{"formula": "Mn3IrSi (P213, Z = 4, X-ray powder diffraction)", "source": "measured", "unit cell volume [Å³]": 274.3}
{"formula": "BH6C6ClO2 (P21/c, 64 atoms per cell, 133 K, diffraction)", "source": "measured", "unit cell volume [Å³]": 759.3}
{"formula": "ZnSc2Se4 (Fd-3m, Z = 8, powder XRD)", "source": "measured", "unit cell volume [Å³]": 1310}
{"formula": "C9H11AlN2 (C2/m, 92 atoms per cell, 100 K, diffraction)", "source": "measured", "unit cell volume [Å³]": 914.5}
{"formula": "BaTa2Bi2O9 (I4/mmm, 28 atoms per cell, diffraction)", "source": "measured", "unit cell volume [Å³]": 394.5}
{"formula": "CsYb3F10 (P63mc, Z = 4, diffraction)", "source": "measured", "unit cell volume [Å³]": 946.3}
{"formula": "C (rhombohedral graphite, R-3m, 6 atoms per cell, hexagonal axes, X-ray diffraction)", "source": "measured", "unit cell volume [Å³]": 52.73}
{"formula": "CaZn13 (D23, Fm-3c, 112 atoms per cell)", "source": "measured", "unit cell volume [Å³]": 1785}
{"formula": "Cs2OsCl6 (Fm-3m, Z = 4)", "source": "measured", "unit cell volume [Å³]": 1064}
{"formula": "MgGeO3 (C2/c, Z = 8, 293 K, diffraction)", "source": "measured", "unit cell volume [Å³]": 435.1}
{"formula": "NbSe2 (P63/mmc, 6 atoms per cell, powder X-ray diffraction)", "source": "measured", "unit cell volume [Å³]": 129.1}
{"formula": "BaLiH3 (Pm-3m, 5 atoms per cell, 298 K, powder neutron diffraction)", "source": "measured", "unit cell volume [Å³]": 65.25}
{"formula": "Mn3As2O8 (P21/c, Z = 4, 296 K, diffraction)", "source": "measured", "unit cell volume [Å³]": 680.4}
{"formula": "AlCr2 (tetragonal, I4/mmm, Z = 2)", "source": "measured", "unit cell volume [Å³]": 78.04}
{"formula": "Rb4Zr3Te16 (C2/c, 92 atoms per cell, 293 K, diffraction)", "source": "measured", "unit cell volume [Å³]": 3279}
{"formula": "Pd3Sn (Pm-3m, Z = 1, 296 K, powder XRD)", "source": "measured", "unit cell volume [Å³]": 62.95}
{"formula": "ZrAl3 (tetragonal, I4/mmm, 16 atoms per cell)", "source": "measured", "unit cell volume [Å³]": 278.5}
{"formula": "C4H6NO (P21/c, Z = 4, 120 K, diffraction)", "source": "measured", "unit cell volume [Å³]": 405.3}
{"formula": "Cr2Ta (MgZn2 type (C14), P63/mmc, Z = 4, high-temperature phase)", "source": "measured", "unit cell volume [Å³]": 169.4}
{"formula": "Nb3Au (Pm-3n, 8 atoms per cell, diffraction)", "source": "measured", "unit cell volume [Å³]": 141.3}
{"formula": "Ba2Ta6Te2O21 (C2/m, 62 atoms per cell, diffraction)", "source": "measured", "unit cell volume [Å³]": 897.8}
{"formula": "KPrSe2O8 (P21/c, 48 atoms per cell, diffraction)", "source": "measured", "unit cell volume [Å³]": 724.2}
{"formula": "NdSb (NaCl type (B1), Fm-3m, Z = 4)", "source": "measured", "unit cell volume [Å³]": 251.2}
{"formula": "Os (hexagonal, P63/mmc, 2 atoms per cell)", "source": "measured", "unit cell volume [Å³]": 28.29}
{"formula": "YNi4In (MgCu4Sn type, F-43m, 24 atoms per cell)", "source": "measured", "unit cell volume [Å³]": 348}
{"formula": "TlS (I4/mcm, Z = 8, powder X-ray diffraction at room temperature)", "source": "measured", "unit cell volume [Å³]": 412}
{"formula": "TlCrS2 (R3m, hexagonal axes, 12 atoms per cell, diffraction)", "source": "measured", "unit cell volume [Å³]": 237.6}
{"formula": "CsPbBr3 (Pnma, 20 atoms per cell, diffraction)", "source": "measured", "unit cell volume [Å³]": 796.7}
{"formula": "PuSb (Fm-3m, Z = 4, diffraction)", "source": "measured", "unit cell volume [Å³]": 243.1}
{"formula": "TbS (NaCl type, Fm-3m, 8 atoms per cell, 298 K)", "source": "measured", "unit cell volume [Å³]": 168.4}
{"formula": "LaGa2 (P6/mmm, Z = 1, diffraction)", "source": "measured", "unit cell volume [Å³]": 71.37}
{"formula": "GdFe4P12 (filled skutterudite, Im-3, Z = 2)", "source": "measured", "unit cell volume [Å³]": 473.6}